Calculated properties

r²SCAN+rVV10 run on SrPbTe2 (space group P4/mmm) finished: volume = 35.7 Å³/atom
r²SCAN run on NbPd2 (space group #71) finished: volume = 15.6 Å³/atom
r²SCAN run on Mn2Rh4GaGe (space group #166) finished: volume = 13.7 Å³/atom
BLYP run on CrRu (space group Pm-3m) finished: volume = 13.9 Å³/atom
r²SCAN run on In5AlO4 (space group #164) finished: volume = 16.5 Å³/atom
LDA run on In3AlN3As (space group #6), (100) biaxial strain, ε = -2.4% (remark: doubtful: the k-mesh, or the interpolation on it, may be too coarse) finished: volume = 15.9 Å³/atom
PBEsol run on SrPd5 (space group #216) finished: volume = 17.5 Å³/atom; vs expt.: SrPd5 (P6/mmm): volume 18.66 Å³/atom (diffraction)
r²SCANh run on Mg3Zn2Se5 (space group #166) finished: volume = 19.7 Å³/atom
r²SCAN run on Al5As3S3 (space group #25) finished: volume = 22.9 Å³/atom
rev-vdW-DF2 run on P2Cl4 (space group #14) finished: volume = 26.9 Å³/atom
HSE06 run on Mg2Y3Sc (space group #123), under uniaxial strain of +1.5% in the [100] direction finished: volume = 28.5 Å³/atom
r²SCAN run on La3Al2Si2 (space group C2/m) finished: volume = 25.2 Å³/atom
SevenNet-0 (machine-learned potential) run on VW (space group #65) finished: volume = 14.9 Å³/atom
r²SCAN run on TbP (space group #225) finished: volume = 23.1 Å³/atom; vs expt.: volume 23.00 Å³/atom (diffraction)
PBEsol run on Ga2Al2S2Te3Se (space group #1) finished: volume = 27.1 Å³/atom
r²SCAN run on Hf2ZrC3 (space group I4/mmm) finished: volume = 12.7 Å³/atom
r²SCAN run on TiV5Pt2 (space group #115) finished: volume = 14.0 Å³/atom
r²SCAN+SOC run on AlInGa4P4Sb2 (space group #1) finished: volume = 23.8 Å³/atom
r²SCAN run on Ti2NiPtGe2 (space group #115) finished: volume = 16.2 Å³/atom
r²SCAN run on Mg3Au (space group #194) finished: volume = 20.0 Å³/atom; vs expt.: volume 19.72 Å³/atom (diffraction)
r²SCAN run on Pd2AgAu (space group #160) finished: volume = 16.1 Å³/atom
r²SCAN run on CaNi2Sn (space group #194) finished: volume = 19.7 Å³/atom
PET-MAD-S 1.6 (machine-learned potential) run on SrGeBr6 (space group #225) finished: volume = 41.4 Å³/atom
r²SCAN run on ilmenite-type ZnTiO3 (space group R-3), R-3 order with 25% unlike pairs finished: volume = 10.4 Å³/atom
SevenNet-l3i5 (machine-learned potential) run on CsLuCl2Br2 (space group R3m), at 0.5 GPa finished: volume = 33.9 Å³/atom
r²SCAN+U run on Bi3MnO7 (space group #6) finished: volume = 13.9 Å³/atom
r²SCAN+SOC run on BeHg5Se4Te2 (space group P3m1) finished: volume = 29.2 Å³/atom
r²SCAN run on ullmannite-type PdSbS (space group P213) finished: volume = 20.3 Å³/atom
r²SCAN run on BaLa2Co5NiSi6 (space group #119) finished: volume = 17.2 Å³/atom
PBEsol run on FeNb2O6 (space group #136) finished: volume = 11.3 Å³/atom; vs expt.: FeNb2O6 (Pbcn): volume 11.47 Å³/atom (diffraction)
PET-MAD-S 1.6 (machine-learned potential) run on TiTaAuC (space group #160) finished: volume = 14.3 Å³/atom
r²SCAN run on Y6SbAs2S3 (space group #12) finished: volume = 23.8 Å³/atom